crystal & symmetry & case & method & result & experiment \\
\hline
zinc-blende LiBr & - & - & HSE06 hybrid DFT & calculated max. energy gap near E_F 6.102 eV; calculated ε(lowest unoccupied) − ε(highest occupied) 6.102 eV & LiBr (Fm-3m): band gap 7.6 eV \\
Ga2SrB2O7 & R32 & - & DD-r2SCANH & calculated max. energy gap near E_F 8.097 eV; calculated ε(lowest unoccupied) − ε(highest occupied) 8.097 eV & - \\
AlGaSe2 & - & ultrathin sheet & N12 & calculated max. energy gap near E_F 2.070 eV; calculated ε(lowest unoccupied) − ε(highest occupied) 2.070 eV & - \\
TaBiO4 & P-1 & Ir_{Ta} defect (site 1 of 2), 1 in 4 & optB88-vdW & calculated max. energy gap near E_F 1.435 eV; calculated ε(lowest unoccupied) − ε(highest occupied) 0.025 eV & undoped TaBiO4 (P-1): band gap 2.77 eV (powder, UV-visible diffuse reflectance) \\
double perovskite La2MgGeO6 & - & Ta_{La} defect, 1 in 6 & DD-RSH-CAM & calculated max. energy gap near E_F 4.217 eV; calculated ε(lowest unoccupied) − ε(highest occupied) 4.217 eV & - \\
Cd2MgS2Te & P3m1 & I_{S} defect (next to 1 Cd and 3 Mg), 1 in 18 & HSE06 hybrid DFT & calculated max. energy gap near E_F 0.935 eV; calculated ε(lowest unoccupied) − ε(highest occupied) 0.000 eV & - \\
CdAg2SiSe3Te & Cm & Hg_{Cd} defect, 1 in 4 & PBE0+SOC & calculated max. energy gap near E_F 1.715 eV; calculated ε(lowest unoccupied) − ε(highest occupied) 1.715 eV & - \\
Al6Ge5 & R-3c & - & HSE06 hybrid DFT & calculated max. energy gap near E_F 0.846 eV; calculated ε(lowest unoccupied) − ε(highest occupied) 0.846 eV & - \\
Rb3FeO3 & C2/m & In substituting for Fe, 1 in 4 & HSE06 hybrid DFT & calculated max. energy gap near E_F 3.056 eV; calculated ε(lowest unoccupied) − ε(highest occupied) 3.056 eV; net spin magnetisation per cell 5 μB; largest local spin magnetic moment μ_spin 3.868 μB & - \\
Ga4Al2P3Sb3 & Pm & - & r2SCANh+SOC & calculated max. energy gap near E_F 0.394 eV; calculated ε(lowest unoccupied) − ε(highest occupied) 0.394 eV & - \\
K2P3 & Fddd & - & GW (G0W0 from r2SCAN) & calculated max. energy gap near E_F 2.332 eV; calculated ε(lowest unoccupied) − ε(highest occupied) 2.332 eV & - \\
GeSiO4 & Cmmm & - & HSE06 hybrid DFT & calculated max. energy gap near E_F 5.382 eV; calculated ε(lowest unoccupied) − ε(highest occupied) 5.382 eV & - \\